DFT results

At the r2SCAN+rVV10 level, BaP2S6 in C2/c, No. 15 shows a m*_DOS (electrons) of 2.9 m0, a CB effective density of states at room temperature of 1.2e+20 cm⁻³, an energy separation to the next conduction band of 0.02 eV, a hole mass of 1.9 m0, a m_dh* of 2.4 m0 and a VB effective density of states at room temperature of 9.3e+19 cm⁻³.
At the r2SCAN+rVV10 level, AgTeSe in R3m, No. 160 shows a CIELAB lightness L* of 63, an a* value of 6, a CIE b* of 8 and a metric chroma C*_ab of 10.
According to HSE06 + SOC, Ga0.8125Al0.1875N/In0.0625Al0.125Ga0.8125N on a (0001) Ga0.8125Al0.1875N substrate has an electron barrier from the first layer into the second layer of -0.277 eV, a calculated energy gap of the first layer of 3.60 eV and a calculated energy gap of the second layer of 3.19 eV.
At the DFT (r2SCAN) level, GaIn2Co2 in Immm, No. 71 shows an ω_p of 5.50 eV, an RMS Fermi velocity of 7.45 ×10⁵ m/s, a bulk resistivity × electron mean free path of 14.1 ×10⁻¹⁶ Ω m², a minimum plasma frequency of 4.54 eV, a plasma frequency along the direction where it is highest of 6.75 eV and a ρ × λ (best axis) of 9.20 ×10⁻¹⁶ Ω m².
According to r2SCAN+rVV10 with HSE06 band edges, Se vacancy in Zr2SeS3 in C2/m (remark: further charges may be stable) has a (2+/1+) thermodynamic transition level above the valence band edge of 1.29 eV, a (2+/1+) thermodynamic transition level below the conduction band edge of 0.05 eV, a (1+/0) thermodynamic transition level above the valence band edge of 1.33 eV and a (1+/0) thermodynamic transition level below the conduction band edge of 0.01 eV.
At the hybrid DFT (HSE06) level, Sn2PuNaTe4 in P2/m, No. 10 shows a calculated smallest direct gap of 1.13 eV.
At the hybrid DFT (HSE06) level, YLaSbC2 in I4mm, No. 107 (remark: doubtful: it includes the strain energy of another functional's geometry) shows a formation enthalpy of 0.4 eV atom⁻¹.
At the DFT (r2SCAN) level, PuSc3Na3S8 in R-3m, No. 166 shows a number of electrons in occupied 3d states per Sc atom of 1.6, a number of electrons in occupied 6d states per Pu atom of 2.5, a number of electrons in occupied 5f states per Pu atom of 5.1, a Pu 5f-band center vs. VBM (occupied states) of -1.21 eV, a number of electrons in occupied 3p states per S atom of 4.8 and a S 3p-band center vs. VBM (occupied states) of -2.20 eV.
According to PET-OMat-S (machine-learned potential), Ga2Ag3Ti5 in P3m1, No. 156 has an elastic stiffness c44 of 37.21 GPa, a ν (Hill average) of 0.356, a polycrystalline longitudinal sound velocity of 4.570 km s⁻¹, a polycrystalline shear wave velocity of 2.161 km s⁻¹ and a Debye temperature derived from elastic moduli of 280.3 K.
According to DFT (r2SCAN), Sc2SiI2 (0001) in R-3m, No. 166 has a γ_surf of 0.0 J/m².
At the DFT (r2SCAN) level, Rb4MgF6 in R-3c shows a m*_DOS (electrons) of 0.55 m0, a CB effective density of states at room temperature of 1e+19 cm⁻³, an energy separation to the next conduction band of 1.29 eV, a hole mass of 21 m0, a m_dh* of 19 m0 and a VB effective density of states at room temperature of 2.1e+21 cm⁻³.
According to DFT (r2SCAN), Y2O5C in Cmcm, No. 63 has an electron Fröhlich coupling constant of 3.28, an electron polaron binding energy of 225 meV, an e⁻ polaron eff. mass of 2.3 m0, a hole Fröhlich coupling constant of 4.09, a h⁺ polaron binding energy of 278 meV and a polaron-renormalized hole effective mass of 4.6 m0.
At the Boltzmann equation in the hybrid HSE06 level, kyanite (Al2SiO5) (temperature: 300) shows an average lattice thermal conductivity at room temperature from the Boltzmann transport equation (HSE06) of 22.06 W m⁻¹ K⁻¹, a HSE06 lattice thermal conductivity along the least conductive direction at room temperature of 20.1 W m⁻¹ K⁻¹, a κ_L anisotropy (max/min) at room temperature from the HSE06 phonon BTE of 1.26, a mean relative phonon linewidth at room temperature (BTE, HSE06) of 0.80 % and an off-diagonal share of the lattice thermal conductivity at room temperature in an HSE06 BTE calculation of 3.92 %. Measurements on it find a thermal conductivity of 12.3 W/(m K) (polycrystal, 308 K, steady-state).
According to DFT (r2SCAN), a neutral cobalt vacancy in L12-ordered Pt3Co (Co-rich) has an E_f of 1.0 eV.
At the r2SCAN+rVV10 level, PaCe3Li3Se8 in R-3m, No. 166 shows a net magnetization of 0.3 μ_B/atom.
At the DFT (r2SCAN) level, ZnPd3La2Si4 in P-4m2, No. 115 shows an interband ε_2 averaged over 800–2500 nm of 25.
According to r2SCAN+rVV10, NaRbCsCl3 in P21/m, No. 11 has an E_hull of 36 meV per atom, a cohesive energy of 3.33 eV atom⁻¹ and a mass density of 2.96 g cm⁻³.
At the PBEsol+SOC level, L12 Fe3Ge shows a N(E) within ~0.4 eV of E_F of 0.941 states/eV per atom, a largest atomic spin magnetic moment of 2.111 Bohr magnetons and a max. abs. orbital moment on a single atom of 0.054 Bohr magnetons. In experiments on it, the ordered moment is 2.2 μB (for Fe, magnetization and Mossbauer spectroscopy).
At the r2SCAN+rVV10 level, La2O2S(0001) with an InSe(0001) (P63/mmc) overlayer shows a work of separation of 0.411 J/m², a shortest film–substrate distance of 3.38 Å and an interface dipole (ID) of -0.0839 eV.
According to r2SCAN+rVV10, C2H2AgClN2S2 in P212121 has a mean net atomic charge of Ag from Bader analysis of 0.50 e, a mean net atomic charge of C from Bader analysis of 0.30 e, a mean net atomic charge of N from Bader analysis of -0.78 e, a mean net atomic charge of H from Bader analysis of 0.36 e, a mean net atomic charge of S from Bader analysis of 0.21 e and a mean net atomic charge of Cl from Bader analysis of -0.66 e.
At the DFT (r2SCAN) level, La3RuIn in P21/m shows an imaginary part of the interband dielectric function at 3 eV of 13 and an imaginary part of the interband dielectric function at 5 eV of 5.9.
According to r2SCAN + SOC, free holes in MoWS4 in Cmm2, No. 35 (remark: The undoped crystal's own electrons and holes change the coefficient by 10 μV/K or more up to 10¹⁸ per cm³ at 900 K, and the second set's often at heavier doping and lower temperature too. Those values hang on the gap, and on giving electrons and holes the same relaxation time. r2SCAN usually makes a gap too narrow. HSE06 gives these bands a gap of 1.49 eV) has a Seebeck coefficient (1e+18 cm⁻³ doping, 900 K) of 549 μV K⁻¹, a Seebeck coefficient (1e+19 cm⁻³ doping, 900 K) of 406 μV K⁻¹, a Seebeck coefficient (1e+20 cm⁻³ doping, 900 K) of 217 μV K⁻¹ and a Seebeck coefficient (1e+21 cm⁻³ doping, 900 K) of 85 μV K⁻¹.
At the r2SCAN + SOC level, LuCs3Sb2O6 in P-3m1, No. 164 shows a bandgap (r2SCAN, SOC included) of 2.91 eV.
At the MVS level, Al3MoSc4 in Fmmm, No. 69 (remark: doubtful: the average over energy may be far from the value at the Fermi level itself, and can even change the other way) shows a N(E) within ~0.4 eV of E_F of 0.594 states/eV per atom.
At the DFT (r2SCAN) level, PaNpVO6 in P-31c shows a net magnetization of 0.6 μ_B/atom.
At the DFT (r2SCAN) level, IrMnYSi2 in I-4m2, No. 119 shows a mean net atomic charge of Y from Bader analysis of 1.72 e, a mean net atomic charge of Mn from Bader analysis of 0.53 e, a mean net atomic charge of Ir from Bader analysis of -1.82 e and a mean net atomic charge of Si from Bader analysis of -0.22 e.
At the DFT (r2SCAN) level, Rh3Y2Si5 in C2/c, No. 15 shows a mean atomic volume of 16 A^3/atom.
At the DFT (r2SCAN) level, LiEu2CN2Br3 in Fd-3m, No. 227 shows a carbon electric field gradient (EFG) asymmetry parameter of 0.00, an electric field gradient V_zz at N of 1.16 ×10²¹ V/m², a nitrogen electric field gradient (EFG) asymmetry parameter of 0.00, a magnitude of the N quadrupole coupling constant of 0.571 MHz, a maximum nitrogen nuclear quadrupole resonance (NQR) frequency of 0.429 MHz and an electric field gradient V_zz at Br of -3.12 ×10²¹ V/m².
According to DFT (r2SCAN), Cr2La2B3 in P6/mmm, No. 191 has a mass density of 5.81 g cm⁻³, a cohesive energy of 4.97 eV atom⁻¹ and a N(E_F) of 0.411 per eV per atom.
At the r2SCAN with HSE06 band edges level, interstitial H in DyNbO4 in I41/a (remark: 4f levels left out) shows a (1+/1-) thermodynamic transition level above the valence band edge of 4.04 eV and a (1+/1-) thermodynamic transition level below the conduction band edge of 1.42 eV.
According to DFT (r2SCAN), RbBe2PuF8 in R32 has a formation enthalpy of -3.6 eV atom⁻¹.
At the DFT (r2SCAN) level, RhSc6N4 (110) in I4/mmm, No. 139 shows a vacuum work function of 3.0 eV.